Calculated properties

Bi<sub>2</sub>Pt<sub>5</sub>MgCs (space group #123) by r²SCAN+rVV10 => bulk modulus B 59 GPa, shear modulus μ 35 GPa, Young's modulus 88 GPa
CdI2-type TiTe<sub>2</sub> by linear response in PBEsol => electron-phonon coupling parameter λ<sub>el</sub>-ph 0.36
Ir<sub>7</sub>Gd<sub>2</sub> (space group #166) by r2SCAN => incompressibility 232 GPa
Mn<sub>3</sub>Li<sub>5</sub>P<sub>4</sub> (space group #111), double counting: fixed, kelvin: 600 by PBEsol+DMFT at 600 K with a fixed double counting => percentage of magnetic-ion-derived states at the poorer edge of the DMFT gap E<sub>g</sub>, reported as 0 if E<sub>g</sub> is zero or set by a wide band 0.0 %
wurtzite CdSe, (0001) plane strained biaxially by -3% by PBE+D3(BJ) => electron band mass 0.07 mₑ [expt.: unstrained CdSe (P63mc): electron mass 0.13 m_e (mean value)]
Bi<sub>2</sub>SmO<sub>4</sub>I (space group #123) by HSE06 (remark: 4f levels left out) => calculated E<sub>g</sub> 2.17 eV
MgBa<sub>3</sub>S<sub>4</sub> (space group #221) by PBEsol => mean atomic volume 29.1 Å3/atom
zinc-blende InP (space group F-43m), +2% biaxial strain in the (110) plane by vdW-DF-cx => calculated E<sub>g</sub> (direct) 0.244 eV [expt.: unstrained InP (F-43m): band gap 1.35 eV (300 K)]
UAuBa<sub>2</sub>O<sub>6</sub> (space group #87) by r2SCAN => mean atomic volume 16.3 Å3/atom
LiScCu2Sb2 (space group R3m) by HSE06 => net spin moment 0.00 μB/atom
TcTiPb<sub>2</sub>O<sub>6</sub> (space group #7) by r²SCAN+U => largest atom-resolved magnetic moment 1.48 μ_B, J<sub>s</sub> 0.00 T, magnetic energy difference ΔE = E<sub>other</sub> − E<sub>FM</sub> (lowest-energy other order) -269 meV per magnetic atom
WPo<sub>3</sub>O<sub>9</sub> (space group #173) by r²SCAN+rVV10 => density 9.33 g cm⁻³, decomposition energy (negative if stable) 30 meV per atom, cohesive energy of the solid 4.67 eV/atom
AuCu2In (space group P-3m1) by PBEsol => orientationally averaged ρλ figure of merit 8.821 10⁻¹⁶ Ω m², ab-plane ρ × λ 7.935 10⁻¹⁶ Ω m², c-axis resistivity scaling figure of merit (ρ<sub>0λ</sub>) 11.36 10⁻¹⁶ Ω m², polycrystalline Poisson's ratio ν (Hill average) 0.412, longitudinal sound velocity v<sub>l</sub> (polycrystalline) 3.541 km/s, shear sound speed (polycrystalline) 1.373 km/s
HgPSe<sub>3</sub> (space group #15), 2D form, 1-layer by PBE+D3(BJ) => cleavage energy E<sub>cl</sub> 0.34 J/m^2
Ti<sub>3</sub>N<sub>2</sub>O<sub>3</sub> (space group #8), (010) plane strained biaxially by -0.5% by PBE (remark: doubtful) => hole eff. mass (directional harmonic avg.) 1.048 mₑ
Ni<sub>4</sub>CuO<sub>8</sub> (space group #166) by r2SCAN => mean atomic volume 10.2 Å3/atom
Bi<sub>2</sub>YO<sub>4</sub>I (space group #123) by r²SCAN, with polar phonons by Feynman's polaron => effective mass of the large electron polaron 0.289 mₑ
GaBAs<sub>2</sub> (space group #160), (0001) plane strained biaxially by -0.75% by PBEsol => mean atomic volume 17.8 Å3/atom
BiLaTe<sub>3</sub> (space group #12) by r²SCAN+rVV10 => density 6.44 g cm⁻³, decomposition energy (negative if stable) 92 meV per atom, cohesive energy of the solid 3.84 eV/atom
hcp Li (space group #194) by PBEsol => c-axis resistivity scaling figure of merit (ρ<sub>0λ</sub>) 9.322 10⁻¹⁶ Ω m²
Al<sub>2</sub>NbTi (space group #139) by PET-OMat-S (machine-learned potential) => mean atomic volume 16.5 Å3/atom
Pt<sub>2</sub>Nb (space group #71) by r2SCAN => density 16.90 g cm⁻³, decomposition energy (negative if stable) -52 meV per atom, cohesive energy of the solid 6.70 eV/atom, density of states at the Fermi level 0.53 per eV per atom
zinc-blende HgSe by PBEsol => Voigt–Reuss–Hill shear modulus 14.20 GPa, aggregate Young's modulus Y (VRH) 39.01 GPa, stiffness matrix element C11 61.34 GPa, stiffness matrix element C12 46.65 GPa, stiffness matrix element C44 22.02 GPa, maximum zone-centre vibrational frequency of the computational cell 166.2 cm^-1 [expt.: shear modulus 14.8 GPa (isotropic average of measured elastic constants), C11 61 GPa (300 K), C12 51 GPa (single crystal), C44 23.07 GPa (0 K, 10 MHz ultrasonic pulse-echo)]
Ti<sub>2</sub>HfC<sub>3</sub> (space group #164) by SevenNet-0 (machine-learned potential) => lowest optical-branch frequency at the BZ center (negative for an imaginary mode) 131.9 cm^-1